crystal; space group; system; measured; method; remark; result
Ni₃(SeO₃)₃·H₂O; P-1; -; -; r²SCAN+U; -; formation energy -1.10 eV/atom
CeRhSb; P63mc; -; -; DFT-r2SCAN; -; net magnetic moment 0.00 μB/atom
cubic indium(III) phosphide; F-43m; -; volume 25.27 Å³/atom (diffraction); DFT-PBEsol; -; volume 25.3 Å³/atom
TlSbF6; R-3; -; -; DFT-r2SCAN; -; static dielectric constant 9.6
Fe2 Mn2 Si1; P2₁2₁2₁; -; -; DFT-r2SCAN; the magnetic order is undecided; "largest atomic moment 3.46 μB; magnetisation 2.18 T; size of the spin polarisation at Fermi level 10 %; lead of parallel spins over the best other order 3.1 meV per magnetic atom"
B-tantalum(V) oxide; -; -; -; DFT-r2SCAN; -; net magnetic moment 0.00 μB/atom
Ca2 Fe1 Nb1 O6; R3; -; -; r²SCAN+U; -; "density 4.53 g/cm³; energy above competing phases 20 meV/atom"
cubic boron monoarsenide; F-43m; -; -; DFT-r2SCAN; -; hole mass (harmonic mean over directions) 0.221 m_e
Be4 Se5 Zn1; I-4m2; temperature: 300, bands: hse06, carriers: holes, doping: 19; -; phonons at Γ and the response to a field (r²SCAN); -; "static permittivity, as AMSET was given it 8.0; polar phonon's effective energy 50 meV"
Au2 La1 N2 Th1; P4mm; -; -; DFT-r2SCAN; -; formation energy -1.21 eV/atom
B2 Hf1 K2 O6; P-3m1; -; -; DFT-r2SCAN; -; volume 13.9 Å³/atom
Cs4HgF4; I4/mmm; -; -; r²SCAN+rVV10; -; "density 5.28 g/cm³; energy above competing phases 67 meV/atom; cohesive energy 3.35 eV/atom"